Computed values

Task: estimate the vdW-DF3-opt1 result for cristobalite-like BO$_4$P (at 4 GPa).
Answer: mean atomic volume 9.8 Å^3/atom
As measured, BO4P (I-4) at ambient pressure has a volume of 10.38 Å³/atom (diffraction).

Q: What does r²SCAN give for La2Pd3AuZn4 (P-4m2)?
A: The L* value is 81, the redness (a*) is -5, the b* (CIELAB color) is 9 and the metric chroma C*$_{ab}$ is 10.

Q: What does PET-OMat-S+D3(BJ) (machine-learned potential) give for AuAlS2 (P3m1)?
A: The lowest q = 0 optical phonon frequency ν$_{opt}$ (minus sign if imaginary) is -83.76 1/cm.

Task: estimate the r²SCAN result for the (01-12) surface of W2Al (P-3m1).
Answer: surface energy γ 2.72 J/m2

Q: What does r²SCAN give for rhombohedral Bi$_2$O$_6$SrZr (R3, #146)?
A: The first-order pressure coefficient of the electronic gap is -7.1 meV/GPa, the calculated ∂E$_g$/∂(ln V) is 0.39 eV, the calculated logarithmic volume derivative of the minimum direct bandgap is 1.16 eV and the bulk modulus B is 55.9 GPa.

Q: What does r²SCAN+rVV10 give for amorphous Ge14As8Se78 (remark: a learned potential made the glass)?
A: The harmonic specific heat at 500 K is 0.314 kJ/(kg K) and the harmonic specific heat at 600 K is 0.316 kJ/(kg K).

Task: estimate the r²SCAN result for hexagonal CHf$_2$Tl (P6$_3$/mmc, #194).
Answer: median phonon energy weighted by contribution to the resistivity at 77 K 13 meV

Q: What does r²SCAN+rVV10 give for a neutral Sc-on-Ba antisite in tetragonal BaPSc (P4/nmm, #129) (24-atom cell)?
A: The density of states within about 0.4 eV of the Fermi energy is 0.873 states/eV per atom.